Calculated properties

NdCr₁₉O₄₈ (No. 1) / r2SCAN+U (remark: 4f levels left out) / calculated bandgap 1.82 eV
Sn2Si2CGe3 (Amm2), at 6 GPa / DFT-r2SCAN / lowest optical phonon frequency at Γ (imaginary shown as negative) 41.85 cm-1
KCrF₃ (No. 12) / r2SCAN+U / mean atomic volume 14.6 Å³ per atom; vs measured: volume 14.55 Å³/atom (diffraction)
Sr₂Ca₂Bi₂Se (No. 139), holes / HSE06 + SOC / Seebeck coefficient α for a doping density of 1e+19/cm³ at 900 K 329 μV/K / Seebeck coefficient α for a doping density of 1e+20/cm³ at 900 K 169 μV/K
Y3IrO6 (R-3), at 600 K / DFT-r2SCAN / 50% thermal conductivity accumulation frequency at 100 nm grain size 65 cm-1 / 90% thermal conductivity accumulation frequency at 100 nm grain size 178 cm-1
C₅H₇N₃O₂ (No. 2) / DFT-HSE06 / calculated smallest valence-to-conduction band separation at the same k-point 5.31 eV / calculated SOC-corrected band gap 5.17 eV
Rb₂Mg₅Tl₃ (No. 139) / DFT-r2SCAN / bare intraband plasma frequency ħω_p 3.77 eV / smallest eigenvalue of the unscreened plasma frequency tensor 1.79 eV / lowest plasmon excitation energy 8.95 eV / plasmonic quality factor −ε1/ε2 at 633 nm 0.23 / total solar absorptance of an opaque surface 39 % / visible light transmission (VLT) through a 10 nm film 23 %
LiTaO₃ (No. 198), holes / HSE06 + SOC / Seebeck coefficient α for a doping density of 1e+18/cm³ at 300 K 797 μV/K / Seebeck coefficient α for a doping density of 1e+19/cm³ at 300 K 599 μV/K / Seebeck coefficient α for a doping density of 1e+20/cm³ at 300 K 401 μV/K / Seebeck coefficient α for a doping density of 1e+21/cm³ at 300 K 209 μV/K
Mn₃B₄ (No. 71) / r2SCAN + SOC / magnetocrystalline anisotropy energy per unit volume 0.27 MJ/m³ / E_MCA 0.032 meV per magnetic atom / magnetocrystalline anisotropy field μ₀H_A 0.47 T / dimensionless magnetic hardness (κ) 0.40 / BH_max limit 361 kJ/m³ / spin contribution to the magnetization 1.44 T
LiAg₃O₂ (No. 38) / DFT-HSE06 (remark: doubtful: the cell and its end members may not have kept one structure) / formation energy referenced to the P42/mnm phases of Li₂O and Ag₂O -30.98 meV/atom
Sr₃Ca₃Pt₃Ag₂Au (No. 5), biaxial ε∥ = -1.2%, (100) plane / DFT-r2SCAN / near-Fermi-level density of states (DOS, window half-width ≈ 0.4 eV) 0.383 states/eV per atom / total energy per atom referenced to zero strain 2.451 meV/atom / mean in-plane stress σ∥ (positive = tensile) -1.275 GPa
Sb₂STe₂ (No. 10), uniaxial [010] strain of +2% / B3PW91 / calculated minimum vertical band gap 0.948 eV / optical transition energy (median) 2.614 eV